According to DFT-LDA, Cr3Si-type Ti3Pt has a V/N of 15.0 Å^3/atom. When Ti3Pt (Pm-3n) is measured, the volume is 15.91 Å³/atom (diffraction). According to EAM (force field), TiMo in Pm-3m has a longitudinal sound speed in the polycrystalline material of 6.327 km s⁻¹, a transverse sound velocity vt of the polycrystalline aggregate of 3.425 km s⁻¹ and a θD^el of 448.1 K. According to r2SCAN meta-GGA, Li2B2S5 in Cmcm has a heat of formation of -0.82 eV per atom. At the DFT (PBEsol) level, ZrO2 in P21/c, no. 14 (cell parameters taken from TiO2) shows a static εr of 16.0. Experimentally, unstrained ZrO2 (phase not stated) has a static permittivity of 25. According to DFT (PBEsol), Ni2Ga3 in P-3m1, no. 164 has a bulk resistivity at room temperature of 7.1 μΩ·cm. At the r2SCAN+U level, Ba2VO4 in I4/mmm, no. 139 shows a density of 6.09 g/cm3 and a formation energy with respect to competing phases of 15 meV atom⁻¹. According to DFT (PBEsol), shandite Rh3Sn2S2 in R-3m, no. 166 has a density of 8.347 g/cm3, an average nearest-neighbour interatomic distance of 2.431 Å, a unit-cell parameter a of 5.628 Å, a cell parameter along the c axis of 13.28 Å and a ⟨dNN⟩ (Rh site, 2-fold coordination) of 2.293 Å. Experiment gives Rh3Sn2S2 (R-3m) a density of 8.243 g/cm³ (trigonal, X-ray density) and a = 5.627, c = 13.307 Å (trigonal). According to r2SCAN with spin-orbit coupling, CuNbBr3Cl3 in R3 has a VBM spin splitting (r2SCAN) of 2 meV, a Rashba spin-orbit coupling strength at the top of the valence band in r2SCAN of 0.03 eV Å, a CBM spin splitting (r2SCAN) of 9 meV, a r²SCAN conduction-band-edge Rashba constant of 0.05 eV Å and a r²SCAN single-axis weight of the spin polarisation at the bottom of the conduction band of 81 %. According to r2SCAN meta-GGA, Pd5P in Cmcm, no. 63 has a heat of formation of -0.33 eV per atom. According to VASP (PBEsol), WS2, doped with 10^17.4 cm⁻³ Nb, grown at 650 °C with anion share 0.75 has a base-10 logarithm of the hole concentration per cm³ of 17.10, an EA − EV of 0.110 eV and a chemical-potential supersaturation of -1.18 eV. According to PBEsol+DMFT at 600 K, paramagnetic, LuCr(BO3)2 in R-3, no. 148 (double counting: following, kelvin: 600) has a paramagnetic DFT+DMFT gap of 2.9 eV, a maximum persistent local magnetic moment along one axis in the paramagnetic state (DMFT) of 3.0 μB and a largest instantaneous local magnetic moment along one axis from DMFT of 3.09 μB. According to r2SCAN meta-GGA, Li2BaSnS4 in I-42m, no. 121 has a static εr of 9.2. At the r2SCAN meta-GGA level, Y2TcRuSi2 in Pmn21, no. 31 (remark: the magnetic order is undecided) shows a net magnetic moment μ of 0.00 μ_B/atom. According to DFT-LDA, SiC in P-6m2, no. 187 (under biaxial strain of -0.5% in the (0001) plane) has a strain energy Es of 1.575 meV atom⁻¹ and a ⟨σ∥⟩ (tension positive) of -3.803 GPa. At the a calculation of effective masses (r2SCAN on HSE06's structure, without spin-orbit coupling) level, HfSnO4 in P21212, no. 18 shows a hole effective mass in the lightest direction of 3.23 m₀, a hole effective mass in the heaviest direction of 9.01 m₀, an energy separation between the highest and second-highest valence bands at the VBM k-point of 0.12 eV, a minimum interband spacing to the next-higher band over near-edge electron states of 1.49 eV and a minimum energy spacing between the highest and second-highest valence bands near the band edge of 0.00 eV. At the r2SCAN+U level, CoSi(BO3)2 in R-3, no. 148 (remark: the magnetic order is undecided) shows a largest atomic magnetic moment of 2.66 μB, a volume magnetization μ0M of 0.42 T and an E(lowest non-FM order) − E(FM) of 0.0 meV per magnetic atom. At the r2SCAN meta-GGA level, SrCaNb2O6 in Pmm2 shows a density of 4.78 g/cm3 and an E_coh of 6.24 eV per atom. At the r2SCAN meta-GGA level, Co3Ge in Fm-3m, no. 225 shows a V/N of 11.3 Å^3/atom. At the DFT (PBEsol) level, AlBP2 in P3m1 (remark: doubtful: the gap is so narrow that the bands may be inverted) shows an orientationally averaged effective hole mass (harmonic average) of 0.408 m₀. According to PBE0@PBE, Ga2AlP3 in I-4m2, no. 119 (under 8 GPa) has a calculated smallest valence-to-conduction band gap at the same k-point of 3.088 eV. At the r2SCAN+rVV10 level, Sr2MgS3 in P-3m1 shows a V/N of 23.7 Å^3/atom. At the PBEsol+DMFT at 600 K, paramagnetic level, FeTi2O6 in P42/mnm, no. 136 (double counting: following, kelvin: 600) shows a paramagnetic DFT+DMFT gap of 0.8 eV, a maximum persistent local magnetic moment along one axis in the paramagnetic state (DMFT) of 3.8 μB and a largest instantaneous local magnetic moment along one axis from DMFT of 3.94 μB. At the DFT (PBE) level, Rb2NaFeF6 in Fm-3m, no. 225 shows a net magnetic moment μ of 0.00 μ_B/atom. According to r2SCAN meta-GGA, HfCoSiH in P4/nmm has a density of 9.94 g/cm3, a formation energy with respect to competing phases of -15 meV atom⁻¹, an E_coh of 5.17 eV per atom and a total DOS at the Fermi energy of 0.32 per eV per atom.